First-principles data

Within HSEsol, ordered Sc3Sn0.5Ge0.5Se2 (space group C2/m) (on the lattice of Sc6SnGeS4) is found to have a calculated bandgap of 0.00 eV.
RuSi (space group Pnma) was studied in DFT-r2SCAN, where its calculated bandgap equals 0.00 eV. Experiment gives RuSi (P213) a band gap of 0.31 eV (activated resistivity).
Within DFT-HSE06, Al2V2O7 (space group C2/c) is found to have a calculated bandgap of 2.52 eV.
Na5V7O14 (space group P1) was studied in r2SCAN+U, where its calculated bandgap equals 0.54 eV.
Within GW (G₀W₀@r2SCAN), Ca3SiO (space group Pnma) is found to have a calculated bandgap of 0.84 eV. In the lab, Ca3SiO (Pnma) shows a band gap of 0.87 eV (powder, diffuse reflectance).
Within DFT-HSE06, Ga3NAsSb(010) surface (space group Imm2) (9.8 Å film) is found to have a calculated bandgap of 0.00 eV.
Within DFT-HSE06, Y8SiSe3S4 (space group R-3m) is found to have a calculated bandgap of 0.00 eV.
FeMoO4 (space group C2) was studied in DFT-HSE06, where its calculated bandgap equals 1.49 eV.
CsLi2I3 (space group P-4m2) was studied in AM05, where its calculated bandgap equals 4.09 eV.
Nb2Co2GaSb (space group I-42d) was studied in DFT-HSE06, where its calculated bandgap equals 1.26 eV.
Fr2ThO3 (space group C2/m) was studied in DFT-HSE06, where its calculated bandgap equals 3.73 eV.
Within HSEsol, pyrochlore La2Hf2O7 is found to have a calculated bandgap of 5.86 eV. In the lab, La2Hf2O7 (Fd-3m) shows a band gap of 5.6 eV (film, photoconductivity).
Be2Ge2PBiAs2 (space group C2) was studied in SCAN0, where its calculated bandgap equals 1.50 eV.
Rb2CoBr2F2 (space group C2/m) was studied in DFT-HSE06, where its calculated bandgap equals 4.71 eV.
Within DFT-r2SCAN, Ra2PaAmO6 (space group Fm-3m) is found to have a calculated bandgap of 0.66 eV.
Within DD-RSH-CAM, lime (CaO) is found to have a calculated bandgap of 6.98 eV. Experimentally, CaO (Fm-3m) has a band gap of 7.09 eV (rock-salt).